DFT results

hexagonal LaBr3 (P63/m) (on the r2SCAN+rVV10 structure) was studied in r2SCAN+rVV10 with independent particles and HSE06's gap, where absorption reaches 1 per μm, where its computed optical band gap energy equals 4.73 eV. Measurements on it find a band gap of 5.9 eV.

Within r2SCAN+rVV10 with independent particles and HSE06's gap, where absorption reaches 1 per μm, Cs₂HgSe₂ (Pbam) (structure from r2SCAN with the rVV10 vdW correction) is found to have a computed optical band gap energy of 3.25 eV. When it is measured, the optical gap is 2.9 eV (powder, diffuse reflectance onset).